Computed values

Crystal & Space group & System & Theory & Remark & Result & measured \\
\hline
body-centered cubic Mo & - & under biaxial strain of +1.6% in the (001) plane, other dimensions fixed & DFT (PBEsol) & - & ab-plane electron-phonon resistivity at 300 K 6.093 μΩ·cm; ρph(300 K) along c 6.000 μΩ·cm; dimensionless electron–phonon coupling λel-ph 0.451; electronic mean free path ℓ at 300 K 11.68 nm & unstrained Mo (Im-3m): resistivity 5.3 μΩ cm (295 K, bulk pure metal), resistivity 5 μΩ cm, electron–phonon coupling constant 0.41 (by McMillan's formula, inverted McMillan formula from Tc and the Debye temperature) \\
PaUCo2 & P213 & - & r2SCAN meta-GGA & - & degree of current spin polarization (negative when minority-spin dominated) 9 %; minimum directional plasma frequency 2.38 eV; largest principal value of the plasma frequency tensor 2.38 eV; ρλ product 18.9 10⁻¹⁶ Ω m²; resistivity–mean free path product along the most favorable axis 18.9 10⁻¹⁶ Ω m²; product of bulk resistivity and mean free path along the least favourable axis 18.9 10⁻¹⁶ Ω m² & - \\
Ga2AlAsSb2 & P3m1 & (11-20) slab, film thickness 8.6 Å & revPBE & - & surface ionisation energy 4.58 eV & - \\
Ba2IrO4 & I4/mmm & (001) slab, film thickness 13.1 Å & SevenNet-l3i5 (machine-learned potential) & - & surface energy γ 0.36 J/m² & - \\
TeO2 & P3121 & - & HSE06 hybrid DFT & - & calculated bandgap 3.73 eV & TeO2 (amorphous): optical gap 3.44 eV \\
CsPrPt2 & R-3m & - & HSE06 hybrid DFT & 4f levels left out & calculated bandgap 0.33 eV & - \\
kotulskite (PdTe) & P63/mmc & - & DFT (PBE) & - & N(E) within ~0.2 eV of EF 0.506 states/eV per atom; Fermi-surface average of vF 5.747 10⁵ m/s & - \\
ThMn2Si2 & I4/mmm & - & r2SCAN meta-GGA & - & D_calc 7.49 g/cc; decomposition energy (negative if stable) -110 meV/atom; cohesive energy (E_coh) 4.98 eV per atom; N(EF) 0.36 per eV per atom & - \\
B2 RhAl & Pm-3m & - & DFT (PBEsol) & - & formation energy -1.09 eV per atom & formation enthalpy -212.7 kJ/mol (powder, direct synthesis calorimetry) \\
CsLuS2 & P63/mmc & - & HSE06 hybrid DFT & - & magnetic moment 0.00 Bohr magnetons per atom & - \\
Ti2SiH & I4/mcm & - & r2SCAN meta-GGA & - & D_calc 4.33 g/cc; decomposition energy (negative if stable) -35 meV/atom; cohesive energy (E_coh) 4.85 eV per atom; N(EF) 0.48 per eV per atom & - \\
LiNbO3-type MgTiO3 & R3c & temperature: 300 & r2SCAN meta-GGA & - & lattice contribution to the thermal conductivity at 300 K, maximized over direction (Boltzmann equation, r2SCAN functional) 12.66 W m⁻¹ K⁻¹; smallest principal value of the lattice thermal conductivity tensor at 300 K from the Boltzmann transport equation with r²SCAN 12.27 W m⁻¹ K⁻¹; κL,max/κL,min at 300 K (r2SCAN, BTE) 1.03; isotopically pure average lattice thermal conductivity at 300 K (r2SCAN, BTE) 12.69 W m⁻¹ K⁻¹; average relative linewidth ⟨Γ/ω⟩ at 300 K from the r2SCAN phonon Boltzmann equation 1.3 %; relative coherence contribution to the lattice thermal conductivity at 300 K (BTE, r2SCAN) 4 % & - \\
BeTe & F-43m & +2.25% biaxial strain parallel to (001) & DFT (PBEsol) & - & energy relative to the unstrained structure 7.032 meV/atom; mean biaxial stress (tension positive) 2.224 GPa & - \\
KScAsF & P4/mmm & - & r2SCAN+rVV10 & - & formation energy -1.93 eV per atom & - \\
AcNiSn2 & Cmcm & - & PET-MAD, harmonic (on a structure that the potential relaxed and DFT didn't) & - & wavenumber of the lowest-lying q = 0 optical phonon computed with an ML potential (negative for an unstable mode) 10 cm^-1; highest zone-centre mode wavenumber from an ML force field neglecting LO/TO splitting 203 cm^-1; minimum phonon frequency over cell-doubling q-points with a machine-learned interatomic potential (negative values denote imaginary frequencies) 13 cm^-1; wavenumber of the largest imaginary mode from a machine-learned force field (written as negative, 0 if absent) 0 cm^-1; highest phonon wavenumber calculated with a machine-learning force field 208 cm^-1; MLIP-predicted mean phonon wavenumber 110 cm^-1 & - \\
YFeCoGe2 & I-4m2 & double counting: fixed, kelvin: 600 & PBEsol+DMFT at 600 K with a fixed double counting & - & spectral weight on magnetic ions normalised to the total at the poorer edge of the DMFT energy gap, assigned 0 if there is no gap or a broad band sets it 0.0 % & - \\